1. rhombohedral Au3 K3 P2 (space group #166): HSE06 with spin-orbit coupling calculated energy gap 1.40 eV
2. delta-tungsten monocarbide, [0001] axis strained uniaxially by -1.2%: PBEsol volume per atom 10.2 Å3/atom; vs experiment: unstrained WC (P-6m2): volume 10.38 Å³/atom (diffraction)
3. RbZnP (space group P4/nmm): r2SCAN+rVV10 ΔE_f -0.50 eV per atom
4. orthorhombic Ba2 Mn1 O6 Si1 (space group #26): r2SCAN+U largest site-resolved magnetic moment 2.47 Bohr magnetons, saturation magnetisation μ_0M_s 0.00 T, lowest energy among non-FM spin configurations, referenced to FM -137 meV per magnetic atom